PtNi2CuCo4 (P4mm)
functional: MACE-MPA-0 (machine-learned potential)
C44: 133.8 GPa
Poisson's ratio from the Hill-averaged bulk and shear moduli: 0.281
polycrystalline longitudinal elastic wave velocity vl: 5.576 km/s
shear sound speed (polycrystalline): 3.079 km/s
Debye temperature ΘD from the average sound velocity: 448.3 K

Sc6GaN7 (I4/mmm)
functional: PBEsol
C44: 162.7 GPa
Poisson's ratio from the Hill-averaged bulk and shear moduli: 0.203
polycrystalline longitudinal elastic wave velocity vl: 9.422 km/s
shear sound speed (polycrystalline): 5.752 km/s
Debye temperature ΘD from the average sound velocity: 851.9 K

Sc2AsSe (R-3m)
functional: MACE-MPA-0 (machine-learned potential)
C44: 63.68 GPa
Poisson's ratio from the Hill-averaged bulk and shear moduli: 0.212
polycrystalline longitudinal elastic wave velocity vl: 5.336 km/s
shear sound speed (polycrystalline): 3.226 km/s
Debye temperature ΘD from the average sound velocity: 387.0 K

AuCuInGaSe4 (I-4)
functional: r2SCAN
C44: 13.02 GPa
highest phonon frequency at q = 0 for the cell used in the calculation: 239.6 cm⁻¹
Poisson's ratio from the Hill-averaged bulk and shear moduli: 0.386
polycrystalline longitudinal elastic wave velocity vl: 3.630 km/s
shear sound speed (polycrystalline): 1.566 km/s
Debye temperature ΘD from the average sound velocity: 181.3 K

LaScAg2Cd2P4 (P3m1), 1 + 1 superlattice
functional: PET-OMat-S (machine-learned potential)
C44: 31.24 GPa
Poisson's ratio from the Hill-averaged bulk and shear moduli: 0.293
polycrystalline longitudinal elastic wave velocity vl: 4.570 km/s
shear sound speed (polycrystalline): 2.471 km/s
Debye temperature ΘD from the average sound velocity: 297.0 K

MgCd5S3Se3 (P3m1)
functional: PET-MAD-S 1.6+D3(BJ) (machine-learned potential)
C44: 13.35 GPa
Poisson's ratio from the Hill-averaged bulk and shear moduli: 0.372
polycrystalline longitudinal elastic wave velocity vl: 3.986 km/s
shear sound speed (polycrystalline): 1.798 km/s
Debye temperature ΘD from the average sound velocity: 203.3 K

Ga5AlN4P2 (P3m1)
functional: PET-MAD-S 1.6 (machine-learned potential)
C44: 67.51 GPa
Poisson's ratio from the Hill-averaged bulk and shear moduli: 0.280
empirical-model Hv: 10.82 GPa
polycrystalline longitudinal elastic wave velocity vl: 6.896 km/s
shear sound speed (polycrystalline): 3.810 km/s
Debye temperature ΘD from the average sound velocity: 526.4 K

Ru2CoPtNi2 (P4mm)
functional: PET-OMat-S (machine-learned potential)
C44: 147.9 GPa
Poisson's ratio from the Hill-averaged bulk and shear moduli: 0.282
polycrystalline longitudinal elastic wave velocity vl: 5.404 km/s
shear sound speed (polycrystalline): 2.975 km/s
Debye temperature ΘD from the average sound velocity: 424.4 K

Zr2MoPd (P4/mmm)
functional: PET-MAD-S 1.6 (machine-learned potential)
C44: 39.22 GPa
Poisson's ratio from the Hill-averaged bulk and shear moduli: 0.353
polycrystalline longitudinal elastic wave velocity vl: 4.488 km/s
shear sound speed (polycrystalline): 2.140 km/s
Debye temperature ΘD from the average sound velocity: 269.8 K

FeCo2Pt (P4/mmm)
functional: EAM (force field)
C44: 88.28 GPa
Poisson's ratio from the Hill-averaged bulk and shear moduli: 0.378
polycrystalline longitudinal elastic wave velocity vl: 4.375 km/s
shear sound speed (polycrystalline): 1.937 km/s
Debye temperature ΘD from the average sound velocity: 285.3 K

ZnHg3S4 (R3m)
functional: PET-OMAD-S (machine-learned potential)
C44: 15.63 GPa
Poisson's ratio from the Hill-averaged bulk and shear moduli: 0.370
polycrystalline longitudinal elastic wave velocity vl: 3.479 km/s
shear sound speed (polycrystalline): 1.581 km/s
Debye temperature ΘD from the average sound velocity: 184.8 K

LiSr2CuO4 (P4/mmm)
functional: vdW-DF2
C44: 41.09 GPa
Poisson's ratio from the Hill-averaged bulk and shear moduli: 0.285
polycrystalline longitudinal elastic wave velocity vl: 5.693 km/s
shear sound speed (polycrystalline): 3.120 km/s
Debye temperature ΘD from the average sound velocity: 428.2 K

CaLaPdAu (F-43m)
functional: PBEsol
C44: 23.79 GPa
Drude ħω_p (rms average over x, y and z): 4.862 eV
product of resistivity and electron mean free path, averaged over directions: 12.42 10⁻¹⁶ Ω m²
Poisson's ratio from the Hill-averaged bulk and shear moduli: 0.350
polycrystalline longitudinal elastic wave velocity vl: 3.470 km/s
shear sound speed (polycrystalline): 1.665 km/s

LaHBr2 (R3m)
functional: optB88-vdW
C44: 7.99 GPa
Poisson's ratio from the Hill-averaged bulk and shear moduli: 0.247

LaMo2Ge2C (P4/mmm)
functional: PET-OMAD-S (machine-learned potential)
C44: 65.69 GPa
Poisson's ratio from the Hill-averaged bulk and shear moduli: 0.268
polycrystalline longitudinal elastic wave velocity vl: 5.507 km/s
shear sound speed (polycrystalline): 3.099 km/s
Debye temperature ΘD from the average sound velocity: 402.3 K

B3N2P (I-4m2)
functional: PET-MAD-S 1.6 (machine-learned potential)
C44: 301.5 GPa
Poisson's ratio from the Hill-averaged bulk and shear moduli: 0.174
empirical-model Hv: 31.66 GPa
polycrystalline longitudinal elastic wave velocity vl: 12.62 km/s
shear sound speed (polycrystalline): 7.928 km/s
Debye temperature ΘD from the average sound velocity: 1323 K

SnPtO4 (I41md)
functional: MACE-MPA-0 (machine-learned potential)
C44: 77.58 GPa
Poisson's ratio from the Hill-averaged bulk and shear moduli: 0.324
polycrystalline longitudinal elastic wave velocity vl: 5.551 km/s
shear sound speed (polycrystalline): 2.835 km/s
Debye temperature ΘD from the average sound velocity: 412.9 K

AlPO4 (aluminium orthophosphate) (I-4)
functional: PET-OMAD-S (machine-learned potential)
C44: 19.02 GPa
Poisson's ratio from the Hill-averaged bulk and shear moduli: 0.080
polycrystalline longitudinal elastic wave velocity vl: 4.773 km/s
shear sound speed (polycrystalline): 3.225 km/s
Debye temperature ΘD from the average sound velocity: 417.7 K
experiment: AlPO4 (α-quartz type, P3121): Poisson's ratio = 0.09 (298 K, Hill average from single-crystal constants, ultrasonic pulse), longitudinal speed of sound = 5.29 km/s (298 K, Hill average from single-crystal constants, ultrasonic pulse), transverse speed of sound = 3.55 km/s (298 K, Hill average from single-crystal constants, ultrasonic pulse), Debye temperature = 492.5 K (298 K, from elastic constants, ultrasonic pulse)

CaCu2Ga3 (P6/mmm)
functional: PET-OMAD-S (machine-learned potential)
C44: 44.67 GPa
Poisson's ratio from the Hill-averaged bulk and shear moduli: 0.249
polycrystalline longitudinal elastic wave velocity vl: 4.610 km/s
shear sound speed (polycrystalline): 2.664 km/s
Debye temperature ΘD from the average sound velocity: 346.7 K

BaCaZn2Ge2 (P-3m1)
functional: PET-OMAD-S (machine-learned potential)
C44: 34.22 GPa
Poisson's ratio from the Hill-averaged bulk and shear moduli: 0.199
polycrystalline longitudinal elastic wave velocity vl: 4.177 km/s
shear sound speed (polycrystalline): 2.561 km/s
Debye temperature ΘD from the average sound velocity: 293.7 K

Hf2Re3Fe (R-3m)
functional: SevenNet-l3i5 (machine-learned potential)
C44: 5.85 GPa
Poisson's ratio from the Hill-averaged bulk and shear moduli: 0.464

Y2O3 (yttrium sesquioxide) (R-3c)
functional: PET-OMAD-S (machine-learned potential)
C44: 98.77 GPa
highest phonon frequency at q = 0 for the cell used in the calculation: 573.9 cm⁻¹
Poisson's ratio from the Hill-averaged bulk and shear moduli: 0.258
polycrystalline longitudinal elastic wave velocity vl: 6.979 km/s
shear sound speed (polycrystalline): 3.988 km/s
Debye temperature ΘD from the average sound velocity: 544.1 K
experiment: Y2O3 (Ia-3): Poisson's ratio = 0.299 (polycrystal, 293 K), longitudinal speed of sound = 6.88 km/s (at room temperature, by a pulse-echo method, on a polycrystal), transverse speed of sound = 3.712 km/s (polycrystal, 99.7% dense, ultrasonic), Debye temperature = 451 K

Al6NP4As (P3m1)
functional: GFN1-xTB (tight binding)
C44: 26.79 GPa
Poisson's ratio from the Hill-averaged bulk and shear moduli: 0.303
empirical-model Hv: 4.892 GPa
polycrystalline longitudinal elastic wave velocity vl: 6.658 km/s
shear sound speed (polycrystalline): 3.538 km/s
Debye temperature ΘD from the average sound velocity: 433.4 K